DFT results

* Ca17CuMo5ReO36 [P1]: DD-r2SCANH with spin-orbit coupling calculated Eg 2.14 eV
* Au₂HgSiS₃Se [Cm]: DFT-LDA calculated Eg 0.37 eV
* Na₃NiSn₃O₈ [R-3m]: r2SCAN+U calculated Eg 0.00 eV
* Ag₃CuS₂ [I4₁/amd]: r2SCAN-L calculated Eg 0.40 eV [observed: optical gap = 1.05 eV (at room temperature, by diffuse reflectance, on a powder)]
* Cs₅AsP₄Se₁₂ [P4₂/m]: HSE calculated Eg 2.39 eV
* LaY3Ti4O12 [Pm]: HSE calculated Eg 2.07 eV
* C₇H₇LaN₂O₈ [P-1]: HSE calculated Eg 4.42 eV
* Pb₃Sc₄O₉ [R-3]: HSE calculated Eg 3.31 eV
* InGaAl₃P₅ [Imm2], biaxially strained by +1% in the (001) plane: HSE calculated Eg 2.27 eV
* Li₂PtH₄ [I4/mmm]: HSE calculated Eg 2.97 eV
* AgTeO [P1]: HSE calculated Eg 1.37 eV
* Mn₄GaGe₃ [R3]: r²SCAN calculated Eg 0.00 eV
* HfSe₃ (hafnium triselenide) [P2₁/m], [010] axis strained by +1.5%, remaining dimensions unchanged: HSE06+D3(BJ) calculated Eg 0.77 eV [observed: unstrained HfSe3 (P21/m): band gap = 1.02 eV]
* TlInCl₃ [R3]: evGW0@PBEsol calculated Eg 3.52 eV
* Tl₂RaGeTe₄ [P2₁/c]: HSE calculated Eg 1.53 eV
* Sr₂AuSbO₆ [C2/m], using the Sr₂AuBiO₆ cell parameters: HSE calculated Eg 3.31 eV